DyMn6Sn6 (P6/mmm, Z = 1) by measurement -> unit-cell volume 239 Å³